DFT results

C17H16N4O2 (space group P-1) by r²SCAN+rVV10 → per-atom electron population of the occupied N(2p) states 3.8, band center ε_2p − E_VBM of occupied N states -3.92 eV
triclinic K3V5S10 (space group P1) by r2SCAN → energy above the hull (EAH) 19 meV/atom, cohesive energy (E_coh) 4.37 eV per atom, calculated density 2.94 g/cc
monoclinic NbV3O8 (space group Cm) by r²SCAN+U and HSE06 → elastic stiffness C44 50.6 GPa, elastic stiffness C55 47.3 GPa, elastic stiffness C66 39.0 GPa, elastic stiffness C15 -1.3 GPa, elastic stiffness C25 -3.7 GPa, elastic stiffness C35 5.0 GPa
rhombohedral Sr2Zr7O16 (space group R-3) by r2SCAN → calculated smallest valence-to-conduction band separation at the same k-point 4.73 eV
tetragonal Fe8Co3Cu (space group P4/mmm) by r2SCAN → ΔE_f -0.07 eV per atom
tetragonal Ta2MoFe (space group P4/mmm) by TM → electronic DOS in a window of about ±0.4 eV centered on the Fermi energy 0.687 states/eV per atom, degree of spin polarisation around E_F 19.10 %, maximum local spin moment 0.938 μB
tetragonal NaLaNb4O12 (space group I4/mmm) by HSE06 → calculated VBM–CBM gap 2.83 eV
K2Co2(SO4)3 (space group P212121) by r²SCAN+U → calculated density 3.27 g/cc
tetragonal NbW8 (space group I4/mmm) by r2SCAN → calculated density 17.91 g/cc, energy relative to competing phases 4 meV/atom, cohesive energy (E_coh) 7.83 eV per atom, total density of states (TDOS) at E_F 0.35 per eV per atom
Fm-3m PbF2(110) on P4/nmm CaHI(001) by r²SCAN+rVV10 with HSE06 band edges → ΔE_v (PbF2 relative to CaHI) -0.66 eV
Na4HgBr4 (space group I4/m) by r²SCAN+rVV10 → per-atom electron population of the occupied Hg(5d) states 10, band center ε_5d − E_VBM of occupied Hg states -4.14 eV, per-atom electron population of the occupied Br(4p) states 5.8, band center ε_4p − E_VBM of occupied Br states -0.96 eV
tetragonal AgGa5Bi (space group P4/mmm) by r2SCAN → imaginary part of the interband dielectric function at 0.5 eV 125, imaginary part of the interband dielectric function at 0.75 eV 104, imaginary part of the interband dielectric function at 1 eV 70, imaginary part of the interband dielectric function at 1.25 eV 53, imaginary part of the interband dielectric function at 1.5 eV 39, imaginary part of the interband dielectric function at 2 eV 21
monoclinic Ta2V4CN2 (space group C2), on the lattice of Ta2Nb4CN2 by r2SCAN → electronic DOS in a window of about ±0.2 eV centered on the Fermi energy 0.554 states/eV per atom
rhombohedral Pb2Sb2STe4 (space group R3m) by HSE06 → calculated VBM–CBM gap 0.43 eV
(11-20) wurtzite LiBr surface (space group P6_3mc) by r2SCAN → surface energy 0.21 J/m²
monoclinic LiSr2Al(CN2)4 (space group C2/c) by r2SCAN → band gap pressure coefficient 36.6 meV/GPa, calculated derivative of the band gap with respect to ln V -1.85 eV, modulus of hydrostatic compression 50.4 GPa
tetragonal LaRh2B2 (space group I4/mmm) by r2SCAN → unscreened Drude ħω_p 4.18 eV, unscreened plasma energy (minimum over polarisation directions) 3.68 eV, lowest-energy plasmon 13.45 eV, α_s (opaque sample) 50 %, T_lum (film thickness 10 nm) 28 %, spectral width of the hyperbolic regime 0.00 eV
monoclinic Ca3Ga4Si2 (space group C2/m) by PBEsol → ΔE_f -0.51 eV per atom
monoclinic BaGa2Ge2O8 (space group P2_1/c), gallium-on-germanium antisite, site 4e at 0.06 0.08 0.74 by HSE06 (remark: further charges may be stable) → acceptor ionization energy (-1/0) 1.41 eV, (-1/0) defect level below the bottom of the conduction band 3.92 eV
defect chalcopyrite ZnGa2Te4 (space group I-4), at 600 K by r²SCAN+rVV10 → cubic force at classical thermal amplitudes (% of harmonic) 26, four-phonon scattering as a percentage of all scattering of heat-carrying phonons 14, percent of lattice heat conduction due to interband phonon tunneling 3
orthorhombic GdAsTe (space group Pnma) by r²SCAN+rVV10 shifted to the HSE06 gap → n_∞ 4.16, electronic dielectric constant 17.3, refractive index at a wavelength of 589 nm 4.27, zero-frequency electronic birefringence Δn(0) 0.596, optical birefringence at 589 nm 0.863, direct optical absorption onset E_onset at 1 μm⁻¹ 0.60 eV
CoSi2(001)/Si0.5Ge0.5(001) interface with interstitial Cl, 1.62×10¹⁴ per cm² by HSE06 (remark: a lone dopant may differ; an idealized interface; the same calculation in r2SCAN failed its lab check) → electron Schottky barrier height shift, doped minus undoped -0.09 eV
hexagonal RbK4AuP2 (space group P6_3/mmc) by r²SCAN+rVV10 → per-atom electron population of the occupied P(3p) states 4.6, band center ε_3p − E_VBM of occupied P states -1.06 eV
orthorhombic NbPd2 (space group Immm), at 9 GPa by HSE06 → electronic DOS in a window of about ±0.2 eV centered on the Fermi energy 0.467 states/eV per atom, mean carrier speed at the Fermi energy 7.078 10⁵ m/s
RbSmO2(0001) (R-3m) grown on GaN(10-10) (P6_3mc) by r²SCAN+rVV10 → ideal work of separation 0.280 J/m², closest atomic contact across the interface 3.27 Å, dipole-induced potential shift at the interface -1.83 eV
rhombohedral BaCo(PO4)2 (space group R-3), at 600 K by r²SCAN+U → median group velocity v_g of the heat carriers in the direction of maximum thermal conductivity 2.2 km s⁻¹, median τ of heat-carrying phonons along the κ_max direction 1.9 ps
trigonal AgPtSe2 (space group P-3) by r²SCAN+rVV10 → total magnetic moment per atom 0.00 μ_B/atom
cubic Cu3Bi (space group Pm-3m) by r2SCAN → elastic stiffness C11 148 GPa, elastic stiffness C12 81.0 GPa, elastic stiffness C44 22.8 GPa
hexagonal Sc10Ga3Te3 (space group P-62m) by r2SCAN → modulus of rigidity (G) 50.8 GPa, Young modulus 125 GPa, Poisson's ratio σ 0.23, calculated density 4.99 g/cc, modulus of hydrostatic compression 77.9 GPa, A_U 0.05
monoclinic CaOF (space group C2/m) by r2SCAN → calculated minimum direct energy gap 4.601 eV
trigonal InGaTe (space group P3m1) by r²SCAN+rVV10 → CIELAB lightness L* 87, CIE 1976 a* coordinate 3, yellowness (b*) -2, C*_ab 3
tetragonal Sr2PbO4 (space group I4/mmm) by PBEsol → ΔE_f -2.03 eV per atom; vs experiment: Sr2PbO4 (Pbam): formation enthalpy = -1565 kJ/mol (powder, 298.15 K, isoperibol solution calorimetry in 6M HCl)